rock salt strontium selenide, +3% biaxial strain in the (001) plane, other dimensions held by DFT-r2SCAN -> theoretical bandgap 2.76 eV; vs measured: unstrained SrSe (NaCl type, Fm-3m): band gap 3.81 eV (single crystal, 2 K, indirect, X conduction band to Gamma valence band)
Ba5HTe2F7 (P1) by DFT-HSE06 -> theoretical smallest direct gap 2.53 eV
ordered TlAlPSb0.25As0.75 (P3m1) by DFT-PBEsol -> mean atomic volume 25.5 Å3/atom
LaCdAsO (P4/nmm) by r2SCAN+rVV10 -> mean atomic volume 20.4 Å3/atom
Pb3ScF9 (R-3) by r2SCAN+rVV10 -> wavenumber of the lowest optical phonon at the Γ point 37 cm⁻¹, highest Γ-point phonon frequency including LO–TO splitting 537 cm⁻¹, minimum principal static dielectric constant ε_s,min 21.19
SiC (P-6m2) by r2SCAN+D4 -> mean atomic volume 8.9 Å3/atom; vs measured: SiC (R3m): volume 10.35 Å³/atom (diffraction)
GdNb2B2H4 (Cmmm) by DFT-r2SCAN -> K_0 174 GPa
Zr3N2O3 (Cmc21) by HSE06@PBE -> theoretical direct gap E_g,dir 4.345 eV
Zr3Al (Pm-3m), at 6 GPa by PET-MAD-S 1.6 (machine-learned potential) -> mean atomic volume 19.9 Å3/atom; vs measured: Zr3Al (Pm-3m) at ambient pressure: volume 21.18 Å³/atom (diffraction)
NaCuTe (F-43m) by DFT-HSE06 -> theoretical smallest direct gap 1.69 eV
Li2PbSiS4 (I-42m) by DFT-r2SCAN -> density 3.84 g cm⁻³, decomposition energy (negative if stable) -9 meV per atom, cohesive energy per atom 3.90 eV per atom
germanium dibromide (Pnnm) by optB86b-vdW -> net magnetization 0.00 μB per atom